Computed values

Crystal, Symmetry, System, Functional, Remark, Result, observed
"a-SnO₂-In₂O₃-Ga₂O₃-WO₃ (23 mol% WO₃, 20.3 mol% In₂O₃ and 14.9 mol% Ga₂O₃, balance SnO₂)", -, -, r²SCAN+rVV10, a learned potential made the glass, vibrational entropy at 300 K 2.49 k_B per atom; zero-point energy 68.8 meV/atom, -
monoclinic IrSr₃Ba, P2₁, -, r²SCAN+rVV10, -, energy above hull 16 meV/atom; cohesive energy 3.28 eV/atom; states at Fermi level 0.61 per eV per atom; unenhanced Sommerfeld coefficient 7.15 mJ/(mol K²); density 4.33 g/cm³; formation energy with spin-orbit coupling -0.120 eV/atom, -
Nb4WCr3N4, Amm2, -0.5% uniaxial strain along [100], PBEsol+DMFT, -, electronic heat capacity coefficient γ 11.02 mJ/(mol K²), -
orthorhombic PtZr₃C, Cmcm, -, r2SCAN meta-GGA, -, energy above hull 0.0 meV/atom; cohesive energy 7.02 eV/atom; states at Fermi level 0.52 per eV per atom; unenhanced Sommerfeld coefficient 6.10 mJ/(mol K²); density 9.02 g/cm³; formation energy with spin-orbit coupling -0.947 eV/atom, -
Zn7In6, R-3m, -, r2SCAN meta-GGA, -, energy above hull 60 meV/atom; cohesive energy 1.85 eV/atom; states at Fermi level 0.32 per eV per atom; unenhanced Sommerfeld coefficient 9.9 mJ/(mol K²); density 7.09 g/cm³, -
monoclinic In₂Cu₅S₇, C2, -, r2SCAN meta-GGA, -, energy above hull 2 meV/atom; cohesive energy 3.71 eV/atom; states at Fermi level 0.58 per eV per atom; unenhanced Sommerfeld coefficient 19.3 mJ/(mol K²); density 4.71 g/cm³, -
monoclinic ordered NiGe₀.₇₅Si₀.₂₅, P2₁/m, -, r2SCAN meta-GGA, -, isochoric heat capacity (50 K) 9.0 J/(mol K); isochoric heat capacity (100 K) 26.4 J/(mol K); isochoric heat capacity (200 K) 41.4 J/(mol K); isochoric heat capacity (298 K) 45.6 J/(mol K); isochoric heat capacity (600 K) 48.8 J/(mol K); isochoric heat capacity (1000 K) 49.4 J/(mol K), -
monoclinic Cu₃Pd₆Ta, P2₁/m, -, r2SCAN meta-GGA, -, energy above hull 41 meV/atom; cohesive energy 4.66 eV/atom; states at Fermi level 0.39 per eV per atom; unenhanced Sommerfeld coefficient 9.1 mJ/(mol K²); density 11.8 g/cm³; formation energy with spin-orbit coupling -0.240 eV/atom, -
Ta3B2P, P63/mmc, -, r2SCAN meta-GGA, -, energy above hull 80 meV/atom; cohesive energy 7.46 eV/atom; states at Fermi level 0.19 per eV per atom; unenhanced Sommerfeld coefficient 2.70 mJ/(mol K²); density 12.37 g/cm³; formation energy with spin-orbit coupling -0.854 eV/atom, -
L10 PtCo, P4/mmm, applied [100]–[001] shear of +1.12%, PBEsol+DMFT, -, electronic heat capacity coefficient γ 45.48 mJ/(mol K²), -
monoclinic AlGaS₃, Cc, -, r2SCAN meta-GGA, -, mean linear thermal expansion coefficient at 300 K 8.570 10⁻⁶/K; mean Grüneisen parameter at 300 K 0.562; heat capacity at constant pressure at 300 K 107.80 J/(mol K); entropy at 298.15 K 127.95 J/(mol K), -
rhombohedral Be₂SiO₄, R3̄, -, "a learned potential, quasi-harmonic to first order, at constant pressure, on a structure that the potential relaxed and DFT didn't", -, heat capacity at constant pressure at 300 K by a learned potential 94.5 J/(mol K), "heat capacity 95.563 J/(mol K) (single crystal, 298.15 K, low-temperature calorimetry)"
tetragonal Ga₅NiMg, P4/mmm, -, r2SCAN meta-GGA, -, energy above hull 77 meV/atom; cohesive energy 3.09 eV/atom; states at Fermi level 0.30 per eV per atom; unenhanced Sommerfeld coefficient 4.97 mJ/(mol K²); density 6.31 g/cm³, -
cubic Cu₄SrF₁₂, Im3̄, -, r2SCAN meta-GGA, -, energy above hull 0.0 meV/atom; cohesive energy 3.83 eV/atom; states at Fermi level 0.08 per eV per atom; unenhanced Sommerfeld coefficient 3.2 mJ/(mol K²); density 4.24 g/cm³, -
monoclinic Co₃Sc₆AsP₂, C2, pressure: 7.5 GPa, PBEsol+DMFT, -, electronic heat capacity coefficient γ 24.92 mJ/(mol K²), -
orthorhombic AlRh₃Sm₃, Cmcm, -, "a learned potential, harmonic, on a structure that the potential relaxed and DFT didn't", -, ratio of the lowest phonon gap's upper edge to its lower (1 if there is no gap) by a learned potential 1.11; zero-point energy by a learned potential 23.5 meV per atom; vibrational entropy at 298 K by a learned potential 287.7 J/(mol K), -
tetragonal Cu₂Ba₂Se₃, P42₁2, -, "PET-MAD, harmonic, at constant volume, on a structure that the potential relaxed and DFT didn't", -, harmonic heat capacity at 298 K by a learned potential 168.7 J/(mol K), -
MnIr3Ga4, Im-3m, -, PBEsol+DMFT, not the ground state, electronic heat capacity coefficient γ 30.752 mJ/(mol K²), -
monoclinic Au₃PtLa₃, C2/m, -, r2SCAN meta-GGA, -, energy above hull 27 meV/atom; cohesive energy 4.94 eV/atom; states at Fermi level 0.62 per eV per atom; unenhanced Sommerfeld coefficient 10.22 mJ/(mol K²); density 10.93 g/cm³; formation energy with spin-orbit coupling -0.983 eV/atom, -
YTiIr2Al, I-4m2, -, r2SCAN meta-GGA, -, energy above hull 25 meV/atom; cohesive energy 6.30 eV/atom; states at Fermi level 0.72 per eV per atom; unenhanced Sommerfeld coefficient 8.50 mJ/(mol K²); density 9.89 g/cm³; formation energy with spin-orbit coupling -0.965 eV/atom, -
hexagonal IrRhMg₄Ge₂, P6̄m2, -, r2SCAN meta-GGA, -, energy above hull 1 meV/atom; cohesive energy 3.92 eV/atom; states at Fermi level 0.25 per eV per atom; unenhanced Sommerfeld coefficient 4.64 mJ/(mol K²); density 6.45 g/cm³; formation energy with spin-orbit coupling -0.516 eV/atom, -
VCrP, P-62m, -, r2SCAN meta-GGA, -, energy above hull 17 meV/atom; cohesive energy 4.48 eV/atom; states at Fermi level 0.72 per eV per atom; unenhanced Sommerfeld coefficient 5.10 mJ/(mol K²); density 6.28 g/cm³, -
normal spinel Al₂MgO₄, -, -, "r²SCAN, quasi-harmonic to first order, at constant pressure, with the electrons' part, if any", -, heat capacity at constant pressure at 300 K by r2SCAN 116.2 J/(mol K), heat capacity 27.71 cal/(mol K) (298 K)
orthorhombic IrNiVNb, Pmmm, -, r2SCAN meta-GGA, -, energy above hull 98 meV/atom; cohesive energy 6.11 eV/atom; states at Fermi level 0.68 per eV per atom; unenhanced Sommerfeld coefficient 6.40 mJ/(mol K²); density 11.8 g/cm³; formation energy with spin-orbit coupling -0.391 eV/atom, -
tetragonal ZnCu₂Ni₉, P4/mmm, -, r2SCAN meta-GGA, -, energy above hull 44 meV/atom; cohesive energy 4.26 eV/atom; states at Fermi level 0.78 per eV per atom; unenhanced Sommerfeld coefficient 22.0 mJ/(mol K²); density 9.24 g/cm³, -
tetragonal Zr₂ScGe₂, P4/mbm, -, r2SCAN meta-GGA, -, energy above hull 40 meV/atom; cohesive energy 5.50 eV/atom; states at Fermi level 0.54 per eV per atom; unenhanced Sommerfeld coefficient 6.35 mJ/(mol K²); density 6.32 g/cm³, -
W₇₆Ni₂₄ amorphous alloy, -, -, r2SCAN meta-GGA, a learned potential made the glass; some cells are partly ordered, vibrational entropy at 300 K 4.38 k_B per atom; zero-point energy 28.0 meV/atom, -
B2 PtSc, Pm3̄m, -, r2SCAN meta-GGA, -, energy above hull 15 meV/atom; cohesive energy 6.16 eV/atom; states at Fermi level 0.54 per eV per atom; unenhanced Sommerfeld coefficient 2.56 mJ/(mol K²); density 11.25 g/cm³; formation energy with spin-orbit coupling -1.278 eV/atom, "Sommerfeld coefficient 2.64 mJ/(mol K²) (CsCl type), formation enthalpy -209.6 kJ/mol, or -1.086 eV/atom"
tetragonal ordered CeNi₂Ge₀.₅Si₁.₅, P4̄m2, -, r2SCAN meta-GGA, -, energy above hull 10 meV/atom; cohesive energy 5.23 eV/atom; states at Fermi level 0.70 per eV per atom; unenhanced Sommerfeld coefficient 8.20 mJ/(mol K²); density 7.20 g/cm³, -
trigonal LaNa₂Cs₃Cl₉, P3̄m1, -, r²SCAN+rVV10, -, energy above hull 84 meV/atom; cohesive energy 3.61 eV/atom; states at Fermi level 0.47 per eV per atom; unenhanced Sommerfeld coefficient 16.7 mJ/(mol K²); density 3.16 g/cm³, -
orthorhombic Pt₃IrCo₂, Cmmm, -, r2SCAN meta-GGA, -, energy above hull 79 meV/atom; cohesive energy 5.65 eV/atom; states at Fermi level 0.79 per eV per atom; unenhanced Sommerfeld coefficient 11.16 mJ/(mol K²); density 17.81 g/cm³; formation energy with spin-orbit coupling -0.039 eV/atom, -
orthorhombic BiZr₄Ti₄Sb₃, Amm2, -, PBEsol+DMFT, -, electronic heat capacity coefficient γ 38.96 mJ/(mol K²), -